First-principles data

Compound; Space group; System; Method; Remark; Result; observed
Lu15ScO24; C2; -; r2SCAN; -; "root-mean-square displacement of lutetium atoms along a at 298 K 0.061 Å; RMS atomic displacement (Lu, b axis, 298 K) 0.061 Å; root-mean-square displacement of lutetium along the c axis at 298 K 0.060 Å; root-mean-square displacement of scandium atoms along a at 298 K 0.063 Å; RMS atomic displacement (Sc, b axis, 298 K) 0.063 Å; root-mean-square displacement of scandium along the c axis at 298 K 0.063 Å"; -
barium tungstate; #14; -; r2SCAN; without LO-TO splitting; highest Γ-point phonon frequency 924 cm^-1; BaWO4 (scheelite, I41/a): highest zone-centre phonon 926 cm⁻¹ (single crystal, 300 K, Raman scattering)
GeSc₂Te₄; #12; -; GW (G0W0@r²SCAN); -; calculated electronic band gap 1.0 eV; -
Mg₂SnTi; #123; -; r2SCAN; -; density of states at the Fermi energy including spin-orbit interaction 0.27 per eV per atom; -
CuFePb; #129; -; rVV10; -; "mean density of states in a window of roughly ±0.2 eV centred on E_F 0.634 states/eV per atom; spin polarization around the Fermi energy -32.07 %; VRH shear modulus G 27.42 GPa; VRH Young's modulus 72.69 GPa; elastic modulus C11 108.6 GPa; elastic modulus C12 85.16 GPa"; -
4H-SiC; P63mc; Si on C's site next to interstitial N; r2SCAN; Si_C–N_i can rearrange into a lower defect; metastable (+/2+) CTL above the VBM 0.62 eV; -
V2Fe2Au; P4/mbm; -; r²SCAN + spin-orbit coupling; -; "orbital contribution to the V magnetic moment with spins oriented along the c axis -0.025 Bohr magnetons; V orbital magnetic moment (spin quantization axis along a) -0.024 Bohr magnetons"; -
AlSb₃Zr₅; #193; -; r2SCAN; -; "root-mean-square displacement of zirconium along the c axis at 298 K 0.068 Å; Zr RMS displacement ⊥ c at 298 K 0.070 Å; root-mean-square displacement of aluminum along the c axis at 298 K 0.077 Å; Al RMS displacement ⊥ c at 298 K 0.073 Å; root-mean-square displacement of antimony along the c axis at 298 K 0.073 Å; Sb RMS displacement ⊥ c at 298 K 0.068 Å"; -
Ti4Mn3Fe; P4/mmm; -; r2SCAN; -; cell volume per atom 14 Å3/atom; -
pentavanadium octasulfide; #12; nickel atom occupying a vanadium lattice site (Ni_{V}) (site 1 of 3), 1 out of 10; optB88-vdW; doubtful: it includes the strain energy of another functional's geometry; substitution energy E_sub 1.9 eV; -
Fe₄HfMg; #216; manganese atom occupying an iron lattice site (MnFe), 1 out of 16; r2SCAN; -; "mean density of states in a window of roughly ±0.4 eV centred on E_F 0.770 states/eV per atom; spin polarization around the Fermi energy -46.92 %; net spin magnetic moment per cell 34.63 Bohr magnetons; largest local magnetic moment (spin contribution) 3.279 Bohr magnetons"; -
K2PdH4; I4/mmm; electrons; r²SCAN + spin-orbit coupling; -; maximum PF/τ at 300 K with a Seebeck coefficient of at least 100 μV/K in magnitude 8.9 ×10¹⁰ W/(m K² s); -
C8H24FeN2Se10Sn4; I-4; -; r²SCAN+rVV10; -; "nearest-neighbour bond length d(H–C) 1.09 Å; nearest-neighbour bond length d(N–C) 1.49 Å; nearest-neighbour bond length d(Fe–Se) 2.42 Å; nearest-neighbour bond length d(Sn–Se) 2.49 Å"; -
Cs2AgBiBr6; Fm-3m; -; SCAN; -; compression modulus 26 GPa; bulk modulus 27.3 GPa
Cu2MnSiSSe3; Cm; on the lattice of Cu2CdSiSSe3; PBEsol; -; magnetic moment 0.6 μ_B/atom; -
AsHgSbSr₂; #36; (1 0 0) surface plane, film 4.6 angstroms in thickness; PBEsol; -; CBM depth below vacuum 3.2 eV; -